- FeAs$_{2}$ in Pnnm, pressurized to 10 GPa: PET-OMAD-S (machine-learned potential) volume per atom 13.9 Å3/atom [expt.: FeAs2 (Pnnm) at ambient pressure: volume 15.24 Å³/atom (diffraction)]
- In$_{5}$Au$_{4}$Y$_{3}$ in P$\bar{4}$3m: DFT (r2SCAN) bulk elastic modulus 78 GPa
- ScOI in Pmmn: r2SCAN+D4 CBM effective mass 1.46 m₀
- Ra5Cl2F8 in P3m1: DFT (r2SCAN) calculated direct band gap 6.11 eV
- O3-CoNaO$_{2}$ in R$\bar{3}$m, +0.5% (0001) biaxial strain: PET-OMAD-S (machine-learned potential) energy difference ΔE with respect to the unstrained lattice 0.490 meV atom⁻¹, average of the two in-plane principal stresses (tension taken as positive) 1.740 GPa
- TaK$_{2}$AsO$_{6}$ in Fm$\bar{3}$m: DFT (r2SCAN) volume per atom 11.4 Å3/atom
- crystal of ZnTe grown at anion share 1 and a temperature of 900 °C, with lithium doping of 10^19.7 per cm³: HSE (33% exact exchange) defect energies in mass action log₁₀ of the hole density in cm⁻³ 19.43, log10 dopant solubility [cm^-3] 20.25, dopant chemical potential relative to saturation -0.102 eV
- Hg$_{3}$MgS$_{4}$ in Pm: HSEsol calculated band gap 1.16 eV
- BiInTe3 in R3m: r2SCAN+rVV10 volume per atom 33.2 Å3/atom
- GaBiO$_{3}$ in Pm: DFT (r2SCAN) (remark: without LO-TO splitting) highest-frequency Γ mode without LO–TO splitting 647 cm-1
- TiGeSi(010) surface in P2$_{1}$/c, 9.8-Å-thick slab: PET-MAD-S 1.6 (machine-learned potential) surface formation energy 1.78 J m⁻²
- TiZr$_{3}$N$_{4}$ in Pm$\bar{3}$m: DFT-PBEsol (remark: doubtful) enthalpy of formation -1.88 eV/atom